formula	space group	system	functional	remark	result	measured
orthorhombic Y2Ge	I2_12_12_1, orthorhombic	-	PET-OMat, harmonic, at constant volume, on a structure that the potential relaxed and DFT didn't	-	harmonic phonon heat capacity at 298 K calculated with a machine-learned potential 72.3 J/(mol K)	-
cubic ordered YSb0.25As0.75	Pm-3m, cubic	-	PET-OMAD-S (machine-learned potential)	-	mean linear expansion coefficient α at room temperature 11.03 ppm/°C; heat-capacity-weighted average of the mode Grüneisen parameters at room temperature 1.442; C_p at room temperature 48.52 J/(mol K); standard entropy at 298.15 K 72.40 J/(mol K)	-
tetragonal VNb4Ta3Zr4N4	I4mm, tetragonal	-	PBEsol+DMFT	-	electronic specific heat coefficient C_el/T 24.10 mJ/(mol K²)	-
hexagonal ordered Ta0.5Nb0.5C	P-6m2, hexagonal	pressure: 10 GPa	PBEsol+DMFT	-	electronic specific heat coefficient C_el/T 1.692 mJ/(mol K²)	-
orthorhombic IrInSc2O8	Cmmm, orthorhombic	-	r2SCAN	-	isochoric heat capacity C_V at T = 50 K 30 J/(mol K); isochoric heat capacity C_V at T = 100 K 90 J/(mol K); isochoric heat capacity C_V at T = 200 K 180 J/(mol K); isochoric heat capacity C_V at T = 298 K 229 J/(mol K); isochoric heat capacity C_V at T = 600 K 277 J/(mol K); isochoric heat capacity C_V at T = 1000 K 292 J/(mol K)	-
orthorhombic Al6NbTi	Cmme, orthorhombic	pressure: 8 GPa	PBEsol+DMFT	-	electronic specific heat coefficient C_el/T 6.264 mJ/(mol K²)	-
monoclinic AuLaSi3	P2/m, monoclinic	-	r2SCAN	-	energy above the convex hull 96 meV per atom; cohesive energy per atom 4.77 eV per atom; electronic density of states at the Fermi level N(E_F) 0.22 per eV per atom; unenhanced Sommerfeld coefficient γ 2.60 mJ/(mol K²); density 6.94 g/cm^3; ΔE_f with SOC -0.515 eV per atom	-
CaIrO3-type CoNaF3	-	-	r²SCAN+U	-	entropy of lattice vibrations at 50 K 7.0 J/(mol K); entropy of lattice vibrations at 100 K 31.0 J/(mol K); entropy of lattice vibrations at 200 K 83.0 J/(mol K); entropy of lattice vibrations at 298 K 124.0 J/(mol K); entropy of lattice vibrations at 600 K 205.0 J/(mol K); entropy of lattice vibrations at 1000 K 267.5 J/(mol K)	-
amorphous Si31N43H26 (mass density 2.112 g cm⁻³)	-	-	r²SCAN+rVV10	a learned potential made the glass	vibrational entropy (300 K) 1.175 k_B per atom; energy of zero-point motion 153 meV per atom	-
orthorhombic Zr4Mg2Sc	Cmmm, orthorhombic	-	r2SCAN	-	energy above the convex hull 105 meV per atom; cohesive energy per atom 4.24 eV per atom; electronic density of states at the Fermi level N(E_F) 0.83 per eV per atom; unenhanced Sommerfeld coefficient γ 13.72 mJ/(mol K²); density 4.57 g/cm^3	-
alpha-thorium disilicide (ThSi2)	-	-	r2SCAN	-	energy above the convex hull 14 meV per atom; cohesive energy per atom 5.71 eV per atom; electronic density of states at the Fermi level N(E_F) 0.68 per eV per atom; unenhanced Sommerfeld coefficient γ 4.80 mJ/(mol K²); density 7.77 g/cm^3; ΔE_f with SOC -0.612 eV per atom	density = 7.96 g/cm³ (α), formation enthalpy = -42 kcal/mol (Cc (tetragonal, α), 298 K)
tetragonal AlPtNi2	I-4m2, tetragonal	-	r2SCAN	-	energy above the convex hull 47 meV per atom; cohesive energy per atom 5.19 eV per atom; electronic density of states at the Fermi level N(E_F) 1.16 per eV per atom; unenhanced Sommerfeld coefficient γ 10.96 mJ/(mol K²); density 11.36 g/cm^3; ΔE_f with SOC -0.539 eV per atom	-
hexagonal Ni7Gd3B2	P6_3/mmc, hexagonal	-	r2SCAN	-	energy above the convex hull 0.0 meV per atom; cohesive energy per atom 5.19 eV per atom; electronic density of states at the Fermi level N(E_F) 0.42 per eV per atom; unenhanced Sommerfeld coefficient γ 12.0 mJ/(mol K²); density 9.44 g/cm^3	-
monoclinic cesium perchlorate (CsClO4)	P2/c, monoclinic	-	a learned potential, harmonic, on a structure that the potential relaxed and DFT didn't	-	upper-to-lower edge frequency ratio of the lowest phonon band gap (machine-learning potential, 1 if no gap) 3.17; vibrational zero-point energy calculated with a machine learning force field 81.2 meV per atom; vibrational entropy at 298 K from a machine-learning potential 174.0 J/(mol K)	CsClO4 (Pnma): standard entropy = 175.1 J/(mol K) (298.15 K, evaluated compilation)
monoclinic MnCuBr5	C2/c, monoclinic	-	r²SCAN+U+rVV10	-	energy above the convex hull 88 meV per atom; electronic density of states at the Fermi level N(E_F) 0.35 per eV per atom; unenhanced Sommerfeld coefficient γ 5.74 mJ/(mol K²); density 4.57 g/cm^3	-
Ca2Co2O5	Ima2	-	r²SCAN+U	-	energy above the convex hull 71 meV per atom; electronic density of states at the Fermi level N(E_F) 0.09 per eV per atom; unenhanced Sommerfeld coefficient γ 1.98 mJ/(mol K²); density 4.32 g/cm^3	-
rhombohedral PdFe2MgO6	R3, rhombohedral	-	r²SCAN+U	-	entropy of lattice vibrations at 50 K 5 J/(mol K); entropy of lattice vibrations at 100 K 27 J/(mol K); entropy of lattice vibrations at 200 K 95 J/(mol K); entropy of lattice vibrations at 298 K 161 J/(mol K); entropy of lattice vibrations at 600 K 310 J/(mol K); entropy of lattice vibrations at 1000 K 431 J/(mol K)	-
orthorhombic tin dioxide (SnO2)	Pbcn, orthorhombic	-	a learned potential, quasi-harmonic to first order, at constant pressure, without any electrons' part, on a structure that the potential relaxed and DFT didn't	-	constant-pressure heat capacity at room temperature from a machine-learning potential 54.6 J/(mol K)	SnO2 (P42/mnm): heat capacity = 52.59 J/(mol K) (298.15 K, evaluated compilation)
tetragonal dicalcium ruthenate (Ca2RuO4)	I4/mmm, tetragonal	-	r2SCAN	-	energy above the convex hull 75 meV per atom; cohesive energy per atom 5.44 eV per atom; electronic density of states at the Fermi level N(E_F) 0.24 per eV per atom; unenhanced Sommerfeld coefficient γ 3.92 mJ/(mol K²); density 4.62 g/cm^3	-
CoPd2	C2/m	-	r2SCAN	-	energy above the convex hull 30 meV per atom; cohesive energy per atom 4.30 eV per atom; electronic density of states at the Fermi level N(E_F) 0.71 per eV per atom; unenhanced Sommerfeld coefficient γ 5.01 mJ/(mol K²); density 10.86 g/cm^3	-
Ce2HfVN5	Cmc21	-	r2SCAN	-	energy above the convex hull 58 meV per atom; cohesive energy per atom 6.39 eV per atom; electronic density of states at the Fermi level N(E_F) 0.49 per eV per atom; unenhanced Sommerfeld coefficient γ 10.44 mJ/(mol K²); density 8.33 g/cm^3; ΔE_f with SOC -1.624 eV per atom	-
Sr4ZnSn8	Pmm2	-	r2SCAN	-	energy above the convex hull 111 meV per atom; cohesive energy per atom 3.13 eV per atom; electronic density of states at the Fermi level N(E_F) 0.42 per eV per atom; unenhanced Sommerfeld coefficient γ 12.9 mJ/(mol K²); density 5.58 g/cm^3; ΔE_f with SOC -0.456 eV per atom	-
monoclinic SrRb2P2O7	C2/c, monoclinic	-	r2SCAN	-	entropy of lattice vibrations at 50 K 40 J/(mol K); entropy of lattice vibrations at 100 K 107 J/(mol K); entropy of lattice vibrations at 200 K 212 J/(mol K); entropy of lattice vibrations at 298 K 290 J/(mol K); entropy of lattice vibrations at 600 K 460 J/(mol K); entropy of lattice vibrations at 1000 K 600 J/(mol K)	-
cubic YCe3S4	Pm-3m, cubic	-	r2SCAN	-	energy above the convex hull 22 meV per atom; cohesive energy per atom 5.79 eV per atom; electronic density of states at the Fermi level N(E_F) 0.83 per eV per atom; unenhanced Sommerfeld coefficient γ 15.76 mJ/(mol K²); density 5.61 g/cm^3	-
tetragonal Ag2Pd4Ba	I4/mmm, tetragonal	-	r2SCAN	-	energy above the convex hull 89 meV per atom; cohesive energy per atom 3.70 eV per atom; electronic density of states at the Fermi level N(E_F) 0.35 per eV per atom; unenhanced Sommerfeld coefficient γ 5.81 mJ/(mol K²); density 9.72 g/cm^3	-
monoclinic NiCrB	C2/m, monoclinic	-	r2SCAN	-	energy above the convex hull 31 meV per atom; cohesive energy per atom 5.05 eV per atom; electronic density of states at the Fermi level N(E_F) 0.43 per eV per atom; unenhanced Sommerfeld coefficient γ 3.03 mJ/(mol K²); density 7.22 g/cm^3	-
rutile-type silica (SiO2)	-	-	harmonic phonons in HSE06 (as a correction to r²SCAN's)	-	S_vib (298 K, HSE06) 23.7 J/(mol K); isochoric phonon heat capacity at 298 K (harmonic, HSE06 hybrid functional) 40.5 J/(mol K); upper-to-lower edge frequency ratio of the lowest phonon band gap (HSE06, 1 if no gap) 1; HSE06 highest zone-center phonon frequency without the non-analytical correction 965 cm^-1; largest imaginary phonon frequency (HSE06, given as negative, 0 if none) 0 cm^-1; lowest HSE06 optical phonon frequency at Γ (negative if imaginary) 233 cm^-1	standard entropy = 24 J/(mol K) (polycrystal, 298.15 K, thermal relaxation calorimetry), heat capacity = 42.99 J/(mol K) (298.15 K, evaluated compilation), highest zone-centre phonon = 967 cm⁻¹ (rutile (stishovite), Raman scattering)
monoclinic NiFe	C2/m, monoclinic	-	r2SCAN	-	energy above the convex hull 80 meV per atom; cohesive energy per atom 4.68 eV per atom; electronic density of states at the Fermi level N(E_F) 0.74 per eV per atom; unenhanced Sommerfeld coefficient γ 3.48 mJ/(mol K²); density 8.46 g/cm^3	NiFe (tetrataenite, P4/mmm): density = 8.28 g/cm³
tetragonal ZnPt2MgSr	I-4m2, tetragonal	-	r2SCAN	-	energy above the convex hull 21 meV per atom; cohesive energy per atom 4.08 eV per atom; electronic density of states at the Fermi level N(E_F) 0.35 per eV per atom; unenhanced Sommerfeld coefficient γ 4.15 mJ/(mol K²); density 9.20 g/cm^3; ΔE_f with SOC -0.772 eV per atom	-
1T-niobium disulfide (NbS2)	P-3m1, trigonal	pressure: 1.5 GPa	PBEsol+DMFT	-	electronic specific heat coefficient C_el/T 4.815 mJ/(mol K²)	NbS2 (phase not stated) at ambient pressure: Sommerfeld coefficient = 10.71 mJ/(mol K²)
tetragonal In5CoTi	P4/mmm, tetragonal	-	r2SCAN	-	energy above the convex hull 91 meV per atom; cohesive energy per atom 3.11 eV per atom; electronic density of states at the Fermi level N(E_F) 0.45 per eV per atom; unenhanced Sommerfeld coefficient γ 7.35 mJ/(mol K²); density 7.92 g/cm^3	-
rhombohedral SnMn2CaO6	R3, rhombohedral	-	r²SCAN+U	-	isochoric heat capacity C_V at T = 50 K 21 J/(mol K); isochoric heat capacity C_V at T = 100 K 70 J/(mol K); isochoric heat capacity C_V at T = 200 K 151 J/(mol K); isochoric heat capacity C_V at T = 298 K 193 J/(mol K); isochoric heat capacity C_V at T = 600 K 233 J/(mol K); isochoric heat capacity C_V at T = 1000 K 243 J/(mol K)	-